According to r2SCAN+rVV10 shifted to the HSE06 gap, tin monosulfide (SnS) (P4/nmm) has a zero-frequency electronic refractive index of 3.59, a clamped-ion dielectric permittivity ε(∞) of 12.9, a refractive index at a wavelength of 589 nm of 4.59, a birefringence in the long-wavelength limit of 0.502, a birefringence (λ = 589 nm) of 1.417 and a lowest photon energy with direct absorption coefficient α_dir ≥ 1 μm⁻¹ of 1.12 eV. When SnS (Pnma) is measured, the electronic permittivity is 19 (single crystal, along b, 300 K, oscillator fit to polarised far-infrared reflectivity). When SnS (orthorhombic) is measured, the refractive index is 3.6 (single crystal, infrared, extrapolated to zero wavelength, excluding lattice and free-carrier parts, infrared reflection).
At the r2SCAN+U level, MgFe3O(PO4)3 (P2_1/m) shows a cell volume per atom of 11.6 A^3/atom.
At the DFT (r2SCAN) level, MgIr2Sn (Fm-3m) shows a cell volume per atom of 15.7 A^3/atom.
According to PET-OMat-S (machine-learned potential), vanadium on the tungsten site in TaWGeSi3 (P4mm) (1 out of 4) has a ΔE_sub of -0.32 eV.
At the DFT (r2SCAN) level, Zr6FeSi2 (P-62m) shows a color coordinate L* of 78, a color coordinate a* of 0.00, a CIELAB yellow-blue coordinate b* of 4 and a chroma C* of 4.
At the DFT (r2SCAN) level, Cm2CoB3 (P6/mmm) shows a G-modulus of 58 GPa and a Young's modulus of 151 GPa.
At the hybrid DFT (HSE06) level, NaCl-type gallium nitride shows a ν_VRH of 0.230, a longitudinal acoustic velocity (polycrystalline average) of 7.949 km/s, an aggregate shear-wave velocity V_S of 4.710 km/s and an elastic Debye temperature θ_D of 738.0 K. When GaN (P63mc) is measured, the Poisson's ratio is 0.183 (298 K), the transverse speed of sound is 4.44 km/s (from the single-crystal elastic constants) and the Debye temperature is 600 K (298 K). When GaN (wurtzite, P63mc) is measured, the longitudinal speed of sound is 8 km/s.
According to DFT (LDA), Ba3SeF3 (R-3) has a calculated widest gap in the density of states around E_F of 2.058 eV and a calculated energy of the lowest unoccupied state relative to the highest occupied state of 0.554 eV.
At the DFT (r2SCAN) level, CaNi3Sn2 (P6_3/mmc) shows a V_zz at the Ca nucleus of -0.84 ×10²¹ V/m², an EFG asymmetry parameter η at the Ca site of 0.00, a magnitude of the Ca quadrupole coupling constant of 0.831 MHz, a Ca NQR frequency ν_NQR (highest line) of 0.178 MHz, a V_zz at the Sn nucleus of 4.23 ×10²¹ V/m² and an EFG asymmetry parameter η at the Sn site of 0.00.
At the DFT (r2SCAN) level, Ca3Pd4 (R-3) shows a free-carrier plasma energy without interband screening of 3.66 eV, a lowest bare plasma energy over all polarisations of 3.55 eV, a first (lowest) plasmon energy of 9.62 eV, a negative of the ratio of the real to the imaginary part of the permittivity at 633 nm of 0.50, a total solar absorptance of an opaque surface of 42 % and a luminous transmittance of a 10 nm thick film of 46 %.
According to r2SCAN+U+rVV10, RbSrCrCl6 (P-31c) has a V_zz at the Rb nucleus of -0.67 ×10²¹ V/m², an EFG asymmetry parameter η at the Rb site of 0.00, a magnitude of the Rb quadrupole coupling constant of 2.15 MHz, a Rb NQR frequency ν_NQR (highest line) of 1.08 MHz, a V_zz at the Sr nucleus of 4.62 ×10²¹ V/m² and an EFG asymmetry parameter η at the Sr site of 0.00.
At the DFT (r2SCAN) level, Ca2Au5Zn5 (Pmmm) shows a Ca 3d contribution to N(E_F) in states per eV per Ca atom of 0.45, an Au 5d contribution to N(E_F) in states per eV per Au atom of 0.065 and a Zn 3d contribution to N(E_F) in states per eV per Zn atom of 0.007.
At the r2SCAN with HSE06 band edges level, the Zr/AlP(001) interface (remark: this method failed a lab check: a barrier's change between two contacts on one III–V crystal; this method failed a lab check: a barrier's change between two nitrides or other such compounds on Si or Ge) shows an n-type SBH of 0.40 eV and a p-type SBH of 1.85 eV.
According to hybrid DFT (HSE06), silver on the silicon site in melt-quenched amorphous SiO (atomic ratio Si:O = 33.3:66.7) (remark: this method failed its lab check; a learned potential made the glass; HSE06 spreads holes too much in silica) has a σ of ε(0/-1) − E_VBM over sites of 0.62 eV and a σ of ε(-1/-2) − E_VBM over sites of 0.46 eV.
At the r2SCAN+rVV10 level, melt-quenched amorphous Si0.833C0.077N0.09:H (22 at.% H, 2.010 g/cc) (remark: a learned potential made the glass; the alloy has partly unmixed) shows a vibrational specific heat (harmonic, T = 100 K) of 0.320 kJ/(kg K), a vibrational specific heat (harmonic, T = 150 K) of 0.497 kJ/(kg K), a vibrational specific heat (harmonic, T = 200 K) of 0.635 kJ/(kg K), a vibrational specific heat (harmonic, T = 250 K) of 0.737 kJ/(kg K), a vibrational specific heat (harmonic, T = 300 K) of 0.814 kJ/(kg K) and a vibrational specific heat (harmonic, T = 400 K) of 0.918 kJ/(kg K).
According to r2SCAN+U, alpha-manganese(III) oxide (Pbca) has a theoretical density of 4.94 g/cc and an energy relative to the most stable decomposition products of -12 meV atom⁻¹. Measurements on it find a density of 4.89 g/cm³ (α, 298 K).
At the DFT (r2SCAN) level, AgZn5Al4 (C2/m) shows a cell volume per atom of 15.4 A^3/atom.
At the DFT (r2SCAN) level, Sc4Ni2In3Si (P-62m) shows a total magnetic moment per atom of 0.00 μ_B/atom.
At the DFT (r2SCAN) level, YCo2NiGa4 (R-3m) (-1.5% uniaxial strain along [0001], other dimensions held) shows a density of states within about 0.2 eV of the Fermi energy of 0.522 states/eV per atom, a strain energy of 1.872 meV atom⁻¹ and a σ_uniaxial (tensile > 0) of -2.732 GPa.
According to DFT (PBEsol), CuBeSe2 (I-42d) (uniaxial [110] strain of -1%) has a cell volume per atom of 18.3 A^3/atom.
According to MACE-MPA-0+D3(BJ) (machine-learned potential), gallium(III) sulfide (Ga2S3) (C2/m) has a softest optical mode frequency at q = 0 (negative if unstable) of 49.68 1/cm.
At the r2SCAN+rVV10 level, CdIn4As4S (R3m) (evaluated at temperature T = 300 K) shows a median MFP of heat-carrying phonons of 250 nm, a κ-weighted median phonon speed of 2.0 km/s and a median phonon lifetime (heat-carrying modes) of 120 ps.
According to r2SCAN+rVV10, CaCeBr6 (C2/m) has a formation energy relative to the convex hull of 32 meV atom⁻¹, a cohesive energy of 3.86 eV per atom and a theoretical density of 4.00 g/cc.
According to DFT (r2SCAN), La3Mg4Ga4 (Immm) has a mean La Bader volume of 25.8 Å^3, a mean Mg Bader volume of 8.3 Å^3 and a mean Ga Bader volume of 38.9 Å^3.
According to HSE06 + spin-orbit coupling, electrons in La2Ti3O9 (C2/m) has a maximum power factor per unit relaxation time (PF/τ) at 300 K of 8.3 ×10¹⁰ W/(m K² s), a maximum power factor per unit relaxation time (PF/τ) at 600 K of 22 ×10¹⁰ W/(m K² s) and a maximum power factor per unit relaxation time (PF/τ) at 900 K of 34 ×10¹⁰ W/(m K² s).
At the DFT (PBEsol) level, Ba3CoV2O9 (P-3m1) shows a cell volume per atom of 12.1 A^3/atom.
At the DFT (r2SCAN) level, LaNi2In2 (C2/m) shows an E_f of -0.45 eV per atom.
At the PET-MAD-S 1.6 (machine-learned potential) level, LaIrAs (I41md) (-2% biaxial strain in the (100) plane) (remark: without LO-TO splitting) shows a highest phonon wavenumber at q = 0 (without LO–TO splitting) of 253 1/cm.
At the DFT (r2SCAN) level, Y2PdAl6Si4 (R-3m) shows a color coordinate L* of 77, a color coordinate a* of 1, a CIELAB yellow-blue coordinate b* of 5 and a chroma C* of 5.
According to HSE06 + spin-orbit coupling, Cd2SeS (P-4m2) has an intrinsic S_aa(900 K) of -652 uV/K and an intrinsic c-axis thermopower at 900 K of -690 uV/K.
According to DFT (r2SCAN), Zr2P (Pnma) has a G-modulus of 62.2 GPa, a Young's modulus of 161 GPa, a Poisson ratio of 0.29, a theoretical density of 6.29 g/cc, a bulk modulus of 122 GPa and a universal elastic anisotropy index of 1.5.
According to hybrid DFT (HSE06), IrRh6In (P4/mmm) (uniaxial [001] strain of -1.5%) has a density of states within about 0.2 eV of the Fermi energy of 0.575 states/eV per atom.